First-principles data

With PET-OMAD-S (machine-learned potential), we obtain for TiIrCu4 [No. 216] a lowest q = 0 optical phonon frequency ν_opt (minus sign if imaginary) of 87.17 cm^-1.
With r2SCAN+rVV10 shifted to the HSE06 gap, we obtain for NaPuH2Br8 [No. 2] a long-wavelength limit of the optical refractive index n_∞ of 2.04, an optical permittivity ε_opt of 4.15, a real refractive index (589 nm) of 2.23, a birefringence in the long-wavelength limit of 0.039, a Δn at 589 nm of 0.683 and a photon energy hν at the 1 per micron onset of direct absorption of 1.74 eV.
With r2SCAN+rVV10, we obtain for CsTe4 [No. 14] an electron effective mass along b of 0.31 mₑ, an electron mass 11° off the ab-plane normal of 1.1 mₑ and an electron m* at 11° relative to the a axis of 4.8 mₑ.
With r2SCAN+rVV10, we obtain for Na4Sc3AlTe8 [No. 166] a principal EFG component V_zz at the Sc site of 0.50 ×10²¹ V/m², a η of the EFG at Sc of 0.10, a magnitude of e²qQ/h at the Sc site of 2.64 MHz, a highest-frequency Sc NQR line of 0.565 MHz, a principal EFG component V_zz at the Al site of -0.37 ×10²¹ V/m² and a η of the EFG at Al of 0.00.
With r²SCAN, we obtain for CuGaI4 [No. 5] a calculated E_g of 2.06 eV.
With PET-OMat-S (machine-learned potential), we obtain for Pb2MnMoO6 [No. 87] (remark: doubtful: it relaxed to a cell whose proportions differ from the given one's by over 8%) a lowest q = 0 optical phonon frequency ν_opt (minus sign if imaginary) of -68.56 cm^-1.
Calculations on a (10-10)-oriented Sc3ZnAl3Ge2 surface [No. 189] (film 5.9 angstroms in thickness) with HSE (remark: doubtful) yield a WF of 3.24 eV.
Calculations on GdRu2 [P63/mmc] with optB88-vdW yield an E_f of -0.30 eV/atom. In experiments on GdRu2 (P63/mmc), the formation enthalpy is -65.1 kJ/mol (powder, direct synthesis calorimetry).
With r2SCAN+U+rVV10, we obtain for C14H28CoN2O12 [No. 2] a magnitude of e²qQ/h at the Co site of 127 MHz and a highest-frequency Co NQR line of 27.0 MHz.
With r²SCAN, we obtain for SrMg6Al2 [No. 123] (+1.5% biaxial strain in (001), no Poisson relaxation) a calculated E_g of 0.00 eV.
Calculations on lithium replacing zinc (Li_Zn) in Zn4Te3Se [No. 215] with DD-RSH-CAM yield a (0/-1) level relative to the valence band maximum of 0.08 eV and a (0/-1) level's depth below the conduction band minimum of 2.45 eV.
With r²SCAN, we obtain for NaSr2AlP3 [No. 12] an ω_max of 446 cm^-1, an average phonon frequency of 196 cm^-1, a Debye temperature from the mean phonon frequency of 375 K, a width of the widest forbidden frequency range between phonon bands of 15 cm^-1, a phonon zero-point energy E_ZP of 36.4 meV atom⁻¹ and an isochoric specific heat capacity (298 K) of 0.502 J g⁻¹ K⁻¹.
Calculations on a (0001)-oriented Cu4Se3 surface [No. 166] with r2SCAN+rVV10 yield a WF of 5.51 eV.
With HSE06+SOC, we obtain for SnGe2Si [No. 122] an intrinsic Seebeck coefficient along the a axis at 600 K of -325 μV K⁻¹, an intrinsic Seebeck coefficient along the a axis at 900 K of -223 μV K⁻¹, an undoped thermopower at 600 K with ∇T along c of -31 μV K⁻¹ and an undoped thermopower at 900 K with ∇T along c of -48 μV K⁻¹.
Calculations on C7H10N2O5 [No. 4] with r2SCAN+rVV10 shifted to the HSE06 gap yield a long-wavelength limit of the optical refractive index n_∞ of 1.68, an optical permittivity ε_opt of 2.82, a real refractive index (589 nm) of 1.70, a birefringence in the long-wavelength limit of 0.192, a Δn at 589 nm of 0.208 and an Abbe's number of 45.
Calculations on Cs2K2ZnP2 [R-3m] (+1.5% biaxial strain in the (11-20) plane, other dimensions held) with HSEsol yield a calculated E_g^dir of 1.691 eV.